Calculated properties

Ti5Cu (Cmmm) / PET-OMat-S (machine-learned potential) / B0: 103 GPa
monoclinic Sr₂Ir₂Sn (C2/c, monoclinic) / r2SCAN meta-GGA / B0: 78 GPa
Dion–Jacobson RbNdTa₂O₇ (P4/mmm, tetragonal) / r2SCAN meta-GGA / B0: 87 GPa
rhombohedral LiYbS₂ (R3̄m, rhombohedral) / r2SCAN meta-GGA / B0: 51 GPa
lepidocrocite (FeO₂H) (Cmcm, orthorhombic) / r2SCAN+U / B0: 168 GPa [observed: FeO2H (Pnma): bulk modulus 111 GPa (compression to 24.5 GPa at room temperature)]
Mg2BeSi3N6 (P1) / r2SCAN meta-GGA / B0: 204 GPa
NiRh6Ir2 (P-1) / r2SCAN meta-GGA / B0: 285 GPa
Co2GeSi (P21) / r2SCAN meta-GGA / B0: 209 GPa
Y2Rh3Si5 (C2/c) / r2SCAN meta-GGA / B0: 157 GPa
HfZrSiGeSe8 (P2), 2 + 2 superlattice / PET-OMAD-S (machine-learned potential) / B0: 83 GPa
tetragonal BaPbTi₂O₆ (I4mm, tetragonal) / r2SCAN meta-GGA / B0: 89 GPa
monoclinic Sr₂ZnCdO₂Te₂ (Cm, monoclinic) / GGA-PBEsol / B0: 47 GPa